DFT results

crystal  symmetry  case  functional  remark  volume [Å3/atom]  expt.
BaMgSeSO8  R3  at p = 10 GPa  DFT-HSE06  -  11.7  -
ZrScAl  P3m1  2 + 2 superlattice  MACE-MPA-0 (machine-learned potential)  -  20.7  -
Sr4ZnCdAs4  Cm  -  DFT-PBEsol  -  27.2  -
Sc2Ni3MnGe4  P-4m2  -  MACE-MPA-0 (machine-learned potential)  -  15.5  -
Mn2CoAl  F-43m  -  DFT-r2SCAN  -  12.4  -
Ba2CaV2Si4O14  P1  -  r2SCAN+U  -  13.8  -
Sc4Au3In  R-3m  at p = 1.5 GPa  r2SCAN+SOC  -  19.7  -
MgCuAs  I-4c2  -  DFT-r2SCAN  -  16.6  MgCuAs (P4/nmm): volume 16.31 Å³/atom (diffraction)
Tl4SeS2  Cmcm  -  r2SCAN+rVV10  -  29.3  -
HfCu4Be  R3m  -  DFT-r2SCAN  -  12.4  -
Ca2PdSn8  P4/mmm  -  DFT-r2SCAN  -  25.7  -
PuCoBC  P4/nmm  -  DFT-r2SCAN  -  11.8  -
Y4Rh2Au  R-3m  -  DFT-r2SCAN  -  23.4  -
LaCuAl  C2/m  -  DFT-r2SCAN  -  22.0  -
Li2SnGeSe3S  Cm  (100) biaxial strain, ε = +0.8%  DFT-PBEsol  -  22.9  -
Lu2AgO2  I4/mmm  -  MACE-MPA-0 (machine-learned potential)  -  17.3  -
Sr2Sc3InO8  Cm  -  vdW-DF3-opt1  -  12.7  -
Gd3AlCrS7  P1  -  DFT-r2SCAN  -  21.0  -
MnNi4Rh  C2/m  -  DFT-r2SCAN  -  11.7  -
ZrSi2C3  Imm2  -3% uniaxial deformation along [010]  vdW-DF  -  12.6  -
Pd3Al  Pm-3m  -  mBEEF  -  14.2  -
Co2RhNi2Al5  Amm2  (010) biaxial strain, ε = +1%  DFT-PBEsol  -  12.0  -
In2Ga2BAs5  R3m  (0001) biaxial strain, ε = -1.5%  DFT-PBEsol  -  22.5  -
Ba3Ti2S6  I4/mmm  (001) biaxial strain, ε = -0.5%  DFT-HSE06  doubtful  25.1  -